Task: estimate the PBEsol result for Al3BP4 [P-4m2].
Answer: volume 18 Å³/atom

Task: estimate the MACE-MPA-0 (machine-learned potential) result for Ba2Pb2As2O [I4/mmm].
Answer: volume 30 Å³/atom

Q: What does PBEsol give for YLuBiO2 [I4mm]?
A: The volume is 19 Å³/atom.

Q: What does revPBE+D3 give for B2 HfRu [Pm-3m]?
A: The volume is 17 Å³/atom.
Experimentally, it has a volume of 16.90 Å³/atom (diffraction).

Task: estimate the r2SCAN+U result for Li2Ni3RhO8 [C2/m].
Answer: volume 10 Å³/atom

Task: estimate the LAK result for Pt2CuAl [P4/mmm].
Answer: volume 14 Å³/atom

Task: estimate the r2SCAN result for Ba2AgIn4Sn3 [P-4m2].
Answer: volume 30 Å³/atom

Task: estimate the r2SCAN result for Sc4SiSb [P21/m].
Answer: volume 22 Å³/atom

Q: What does r2SCAN give for Sr3Ag2Au [Cmmm]?
A: The volume is 29 Å³/atom.

Task: estimate the r2SCAN result for MgRu2Sn [Fm-3m].
Answer: volume 16 Å³/atom

Q: What does r2SCAN give for Sc5Ga2Ge [I4/mcm]?
A: The volume is 20 Å³/atom.

Q: What does r2SCANh give for platinum(II) sulfide [P42/mmc]?
A: The volume is 19 Å³/atom.
When it is measured, the volume is 18.36 Å³/atom (diffraction).